Computed values

* amorphous Si93Y7 oxynitride with 23% N: DFT-HSE06 (remark: a learned potential made the glass) calculated band gap including tail states 4.676 eV
* Y4Ni3Sn [Pmm2]: DFT-r2SCAN Drude plasma energy ħΩ_p 2.88 eV, rms electron group velocity at EF 2.94 ×10⁵ m/s, interconnect figure of merit ρλ 19.9 ×10⁻¹⁶ Ω m², smallest intraband plasma frequency 1.63 eV, Drude plasma energy (maximum over directions) 3.40 eV, electrical resistivity times electron mean free path (ρ·λ) for transport along the best axis 14.8 ×10⁻¹⁶ Ω m²
* AgZn6Ga2 [Immm]: DFT-r2SCAN unscreened intraband plasma energy 6.57 eV, minimum Drude plasma frequency over polarization directions 5.93 eV, energy of the lowest plasmon mode 12.86 eV, −ε1/ε2 at 633 nm 0.32, total solar absorptance of an opaque surface 27 %, visible light transmission (VLT) through a 10 nm film 10 %
* glassy Al2HfO5, Si on the O site, site-averaged: DFT-HSE06 (remark: this method missed its lab check; a learned potential made the glass; only 2 of 6 sites gave a value) E_vert(+2→+1) referenced to the valence band maximum 5.36 eV, vertical charge transition level below the CBM, charge +2 to +1 0.16 eV
* LaCu4P3 [P4/mmm]: DFT-r2SCAN density of states at the Fermi energy 0.36 per eV per atom
* glassy Pb18.4Bi15.6W6O59.9: DFT-r2SCAN (remark: a learned potential made the glass) static relative permittivity εr 24.208
* NdSF [P4/nmm], (101) surface, ending in S over F, from the bulk band edges: DFT-r2SCAN (remark: 4f levels left out) surface ionization potential (IP) 6.28 eV
* Li2PdP2O7 [Imma], 300 K: DFT-r2SCAN median mean free path (MFP) of heat-conducting phonons 34 nm, median vg of heat-carrying phonons 2.4 km s⁻¹, median relaxation time τ of the heat carriers 12 ps
* Li3DyY2S6 [C2/m]: DFT-r2SCAN density of states effective mass for electrons 1.2 m₀, conduction band effective density of states Nc at 300 K 3.4e+19 cm⁻³, energy separation between the two lowest conduction bands 0.61 eV, hole effective mass mh* 0.97 m₀, DOS effective mass m*_DOS (holes) 2.7 m₀, VB effective density of states at 300 K 1.1e+20 cm⁻³
* GaNpSn2Br8 [P2/m]: r2SCAN+U Vzz(Ga) 1.41 ×10²¹ V/m², ηQ(Ga) 0.71, Ga quadrupolar coupling constant CQ (absolute value) 5.82 MHz, highest nuclear quadrupole resonance frequency of gallium 3.15 MHz, Vzz(Sn) -3.80 ×10²¹ V/m², ηQ(Sn) 0.24
* Mg7Ag5In [Imm2]: DFT-r2SCAN ρλ figure of merit along the worst transport axis 24.3 ×10⁻¹⁶ Ω m²
* Sm3Ga2Sn3 [Cmcm]: r2SCAN with the coupling to phonons electronic heat capacity coefficient γel (r2SCAN functional) 6.79 mJ/(mol K²)
* EuPd2P2 [I4/mmm]: DFT-r2SCAN total magnetic moment per atom 0.00 Bohr magnetons per atom
* platinum [Fm-3m]: SCAN V/N 14.8 A^3/atom; vs experimental value: volume = 15.08 Å³/atom (diffraction)
* ThRh3(111)/ZrS2(0001) interface: r2SCAN+rVV10 (remark: this method failed a lab check: work of separation) ideal work of separation 1.59 J m-2
* lanthanum oxynitrate [Pcca]: DFT-HSE06 calculated minimum direct band gap 4.64 eV, calculated fundamental gap including spin–orbit effects 4.60 eV